When the 193Ir Mössbauer spectrum of VIr2Al8 (Immm) is calculated with DFT-r2SCAN, the δ_IS (Ir, rel. to Ir metal) is 0.48 mm/s.

We ran r2SCAN+rVV10 on triclinic C9H12ClN3O3Zn (P-1) and found that its E(VB) − E(VB−1) is 0.16 eV.

We ran DFT-r2SCAN on the (110) surface of AgZnInTe3 (I-42d) and found that its specific surface energy is 0.28 J/m^2.

When KAg3HfSe4 (P-43m) is calculated with PET-OMat-S (machine-learned potential), the lowest ω_opt(Γ) (< 0 if imaginary) is 36.11 cm^-1.

We ran DFT-HSE06 on YCo3B2 (P6/mmm) (at 20 GPa) and found that its V/N is 9.7 A^3/atom. In the lab, YCo3B2 (P6/mmm) at ambient pressure shows a volume of 11.18 Å³/atom (diffraction).

When trigonal Ti2Te3 (titanium telluride) (P-31c) is calculated with r2SCAN+rVV10, the Fermi-level DOS including spin-orbit effects is 0.47 per eV per atom.

When rhombohedral KLuS2 (potassium lutetium sulfide) (R-3m) (for T = 600 K) is calculated with DFT-r2SCAN, the lattice contribution to the thermal conductivity is 2.3 W/m-K, the lattice thermal conductivity without isotope scattering is 2.3 W/m-K, the lattice thermal conductivity at a crystallite size of 100 nm is 1.8 W/m-K, the lattice contribution to the thermal diffusivity is 1.4 mm²/s, the C_V per unit volume is 1.65 MJ/(m³ K) and the heat-capacity-weighted phonon–phonon linewidth in per cent of frequency is 3.9.

We ran DFT-HSE06 on triclinic BaLa7Y24O48 (barium lanthanum yttrium oxide) (P-1) and found that its calculated density is 5.29 g cm⁻³ and its formation energy ΔE_cp relative to the most competing phases is 53 meV per atom.

When monoclinic Ba2AuO3 (barium gold oxide) (C2/m) is calculated with r2SCAN+rVV10, the calculated band-gap energy is 1.90 eV.

We ran r2SCAN+rVV10 with HSE06 band edges on Au(100) on top of AgInTe2(001) (remark: this method failed a lab check: a barrier's change between two metals on one substrate) and found that its Schottky barrier height for electrons is 0.511 eV and its Schottky barrier height for holes is 0.286 eV.

We ran r2SCAN+rVV10 on C16H14AuI3N2S4 (P21/m) and found that its calculated E_g (direct) is 1.95 eV and its calculated band gap with SOC is 1.64 eV.

When AgCrS2 (R-3m) is calculated with DFT-r2SCAN, the calculated rate of change of the minimum vertical gap with the natural logarithm of volume is 1.54 eV, the volume dependence of the magnetic moment, ∂ln m/∂ln V is 0.48 and the hydrostatic bulk modulus is 70.7 GPa.

We ran DFT-r2SCAN on rhombohedral Ta-Mn-Al compound Ta6MnAl6 (R-3m) (remark: not the ground state) and found that its a-axis lattice constant is 5.118 Å and its lattice constant c is 27.36 Å.

When orthorhombic Tb-Pt-Sn compound TbPtSn (Pnma) is calculated with DFT-r2SCAN, the orbital-resolved DOS at E_F for Tb 5d (eV⁻¹ per Tb atom) is 0.58, the orbital-resolved DOS at E_F for Pt 5d (eV⁻¹ per Pt atom) is 0.20, the orbital-resolved DOS at E_F for Sn 5s (eV⁻¹ per Sn atom) is 0.032 and the orbital-resolved DOS at E_F for Sn 5p (eV⁻¹ per Sn atom) is 0.38.

We ran DFT-r2SCAN on orthorhombic Cu2HgIn2S5 (copper mercury indium sulfide) (C2221) and found that its formation enthalpy is -0.56 eV per atom.

We ran DFT-r2SCAN on C15 YFe2 (Fd-3m) and found that its magnetic moment is 1.23 Bohr magnetons per atom. When it is measured, the saturation moment per atom is 0.967 μB (cubic, magnetization).